formula  space group  system  method  remark  result  expt.
olivine-type GeMg$_{2}$S$_{4}$  -  Li$_{\mathrm{Mg}}$, 4c site (0.23, 0.25, 0.5)  DFT-HSE06  -  (+1/-1) thermodynamic transition level above the valence band edge 0.76 eV; (+1/-1) thermodynamic transition level below the conduction band edge 2.74 eV  -
Fe$_{3}$O$_{24}$P$_{6}$SbV$_{2}$  R3, #146  -  r2SCAN+U  -  electron occupation of the 5p subshell per antimony atom 1.1; centre of gravity of the occupied Sb 5p states with respect to the top of the valence band -9.24 eV; electron occupation of the 3p subshell per phosphorus atom 1.0; centre of gravity of the occupied P 3p states with respect to the top of the valence band -7.30 eV; electron occupation of the 2p subshell per oxygen atom 5.0; centre of gravity of the occupied O 2p states with respect to the top of the valence band -5.11 eV  -
Cd3Zn4O7  R3m  neutral Zn vacancy (site 3 of 4), 42-atom cell  DFT-HSE06  doubtful: the moment doesn't fit the electron count, so bands are partly filled on this k-mesh  calculated largest energy gap near the Fermi level 0.710 eV; calculated occupied-unoccupied gap 0.000 eV; total spin magnetic moment of the cell 1 μ_B; maximum site-projected spin moment 0.403 μ_B  -
HfS$_{2}$  R-3m, #166  F$_{\mathrm{S}}$  r2SCAN+rVV10 with HSE06 band edges  -  (+1/0) thermodynamic transition level above the valence band edge 1.76 eV; (+1/0) thermodynamic transition level below the conduction band edge 0.02 eV  -
Y2SiS5  P21/c  -  DFT-r2SCAN  -  calculated energy band gap 2.77 eV  -
Ba$_{2}$Br$_{4}$CaO$_{5}$Si$_{2}$  P42$_{1}$2, #90  -  PBEsol ΔSCF, scaled to measurement  in a strongly distorted host  estimated energy of the first Ce³⁺ 4f–5d absorption band 3.64 eV  -
Hf$_{2}$Nb$_{2}$O$_{13}$Pb$_{4}$  P1, #1  -  DFT-r2SCAN  -  electron occupation of the 6s subshell per lead atom 1.8; centre of gravity of the occupied Pb 6s states with respect to the top of the valence band -5.31 eV; electron occupation of the 6p subshell per lead atom 1.0; centre of gravity of the occupied Pb 6p states with respect to the top of the valence band -2.61 eV; electron occupation of the 5d subshell per hafnium atom 1.7; centre of gravity of the occupied Hf 5d states with respect to the top of the valence band -2.94 eV  -
InTe  R-3m  O on Te's site, in the growth that favours it most  r2SCAN+rVV10 with HSE06 band edges  -  defect formation energy of the 0 charge state for E$_{F}$ at the valence band edge 1.21 eV; defect formation energy of the -1 charge state for E$_{F}$ at the valence band edge 2.42 eV; defect formation energy of the -2 charge state for E$_{F}$ at the valence band edge 3.30 eV  -
K/GaN(0001) Schottky contact  -  -  DFT-r2SCAN  -  interfacial energy per unit area (γ$_{int}$) 1.96 J/m2  -
La3Ni2Al3  Cmcm  -  DFT-r2SCAN  -  unscreened Drude plasma energy 2.85 eV; lowest unscreened intraband plasma energy over electric-field directions 2.30 eV; lowest plasmon energy 12.78 eV; −Re(ε)/Im(ε) at a wavelength of 633 nm 0.25; solar absorptance of an opaque sample 38 %; light transmittance τ$_{v}$ of a 10 nm layer 24 %  -
Ba$_{2}$CdS$_{6}$U  C2/m, #12  -  r2SCAN+rVV10  -  U–S nearest-neighbor distance 2.53 Å; Cd–S nearest-neighbor distance 2.63 Å; Ba–S nearest-neighbor distance 3.13 Å  -
Zr2SnSSe5  Cm  -  r2SCAN+D3(BJ)  -  calculated density 5.229 g cm⁻³; average distance from each atom to its closest neighbor 2.633 Å; unit-cell edge length a 6.578 Å; b-axis lattice constant 11.33 Å; c-axis lattice parameter 6.204 Å; β (conventional cell) 90.52 °  -
ordered Hg$_{0.5}$Cd$_{0.5}$Te  Pnma, #62  -  HSE06+D3  -  bulk modulus K at the HSE06 level 31 GPa; HSE06 shear modulus G 13 GPa; elastic modulus E at the HSE06 level 34 GPa; mean acoustic wave velocity 1.47 km/s; smallest directional shear modulus 6.7 GPa  -
GaLa$_{3}$O$_{6}$  Cmc2$_{1}$, #36  Be$_{\mathrm{i}}$  r2SCAN, against HSE06's band edges  -  depth of the donor charge transition level from the CBM 1.68 eV; depth ΔE of the deepest defect level from the closer of E$_{c}$ and E$_{v}$ 1.68 eV  -
GeMgMn  P4/nmm, #129  -  DFT-r2SCAN  metallic, and in good metals electrons carry most of the heat  κ$_{e}$ at 300 K (Wiedemann–Franz, PBEsol) 8.2 W/m-K; B/G ratio 1.48; longitudinal sound velocity 5.18 km/s; S-wave velocity V$_{S}$ 3.09 km/s; mean acoustic wave velocity 3.42 km/s; Debye temp. 392 K; glass limit of κ$_{lat}$ 0.94 W/m-K  -
NaH(100) [Fm-3m]/SnO$_{2}$(100) [P4$_{2}$/mnm] interface  -  -  r2SCAN+rVV10  -  work of separation (WoS) 0.369 J/m2; shortest nearest-neighbor distance across the interface 2.41 Å; interfacial dipole shift -1.43 eV  -
H$_{6}$IrNaPb  F-43m, #216  (110) surface, t$_{film}$ = 10.4 Å  DFT (LDA)  -  surface ionization potential (IP) 5.01 eV  -
CaMgSi  P4/nmm, #129  -  DFT-r2SCAN  -  r²SCAN energy gap without spin-orbit interaction 0.23 eV  CaMgSi (Pnma): band gap 0.26 eV (photoemission)
ordered zinc-blende Si$_{0.5}$Ge$_{0.5}$  -  interstitial zirconium (Zr$_{\mathrm{i}}$) diffusion, singly positive, unpaired electrons: 3  DFT-HSE06  If the spin changes on the way, to 1 unpaired electrons, the barrier in r2SCAN could be as low as 1.99 eV; If the spin changes on the way, to 1 unpaired electrons, the barrier in HSE06 could be as low as 2.05 eV  three-dimensional migration energy 2.47 eV  -
amorphous Si$_{0.9}$Ba$_{0.1}$O$_{1.9}$  -  -  r2SCAN+rVV10  a learned potential made the glass  mass density (ρ) 2.68 g cm⁻³  -
Co$_{5}$Si  P4/mmm, #123  H$_{\mathrm{i}}$  DFT-r2SCAN  -  binding energy of a single interstitial H atom 0.16 eV; change in cell volume induced by one extra hydrogen atom 0.6 Å^3; net spin moment change of the simulation cell after inserting one hydrogen atom -1.5 μ_B; loss of net moment upon insertion of a single hydrogen atom 1.50 μ_B  -
Cl$_{9}$Cs$_{3}$Nb$_{2}$  P6$_{3}$/mmc, #194  -  r2SCAN+rVV10  -  electron DOS effective mass 11 m₀; effective density of states for electrons at T = 300 K 8.7e+20 per cm³; ΔE to next CB (same spin) 0.00 eV; hole effective mass 4.6 m₀; valence band DOS mass 4.3 m₀; effective density of states in the valence band at 300 K 2.2e+20 per cm³  -
zinc-blende InP  -  Zr$_{\mathrm{In}}$  DD-RSH-CAM  further charges may be stable  (+1/0) thermodynamic transition level below the conduction band edge 0.00 eV  -
LiAlSe2(010) surface  Pna21  -  r2SCAN+rVV10  -  surface electron affinity E$_{ea}$ calculated with a semilocal XC functional 2.78 eV; surface ionisation potential from a semi-local functional 6.58 eV  -
Ga$_{3}$Ir$_{4}$La$_{2}$Zr  P-4m2, #115  -  DFT-r2SCAN  -  real part of the dielectric constant at a wavelength of 633 nm 5.1; imaginary permittivity ε″ at 633 nm 17  -
Ag2As2O7  Fd-3m  -  DFT-r2SCAN  -  vib. free energy (50 K) 67 meV per atom; vib. free energy (100 K) 66 meV per atom; vib. free energy (200 K) 57 meV per atom; vib. free energy (298 K) 41 meV per atom; vib. free energy (600 K) -43 meV per atom; vib. free energy (1000 K) -210 meV per atom  -
C15H13N5O2  Pc  -  r2SCAN+rVV10  -  hull distance 262 meV per atom; E$_{coh}$ 5.09 eV atom⁻¹; calculated density 1.43 g cm⁻³  -
BO$_{4}$Ta  I4$_{1}$/a, #88  F$_{\mathrm{i}}$  r2SCAN, against HSE06's band edges  -  depth of the donor charge transition level from the CBM 1.76 eV; acceptor energy level E$_{A}$ measured from the top of the valence band 2.95 eV; depth ΔE of the deepest defect level from the closer of E$_{c}$ and E$_{v}$ 1.76 eV  -
Ba2In7Ge  P-4m2  -  DFT-r2SCAN  -  formation energy from the elements -0.47 eV atom⁻¹  -
Al$_{2}$CuW  P4/mmm, #123  -  DFT-PBEsol  doubtful  average Fermi velocity 5.884 10⁵ m/s  -
AgAl$_{4}$Ca$_{2}$Pd$_{3}$  P-4m2, #115  -  DFT-r2SCAN  -  electron occupation of the 4d subshell per palladium atom 9.4; normalized first moment of the occupied Pd 4d projected density of states about E$_{F}$ -3.71 eV; electron occupation of the 4d subshell per silver atom 9.8; normalized first moment of the occupied Ag 4d projected density of states about E$_{F}$ -5.87 eV; electron occupation of the 3p subshell per aluminum atom 2.4; normalized first moment of the occupied Al 3p projected density of states about E$_{F}$ -2.79 eV  -
trirutile O$_{6}$Ta$_{2}$V  -  biaxially strained by +1% in the (100) plane  PBEsol+DMFT  not the ground state  largest long-lived d-shell local moment in the paramagnetic state 2.906 μ_B; highest instantaneous on-site magnetic moment of the d electrons 3.003 μ_B  -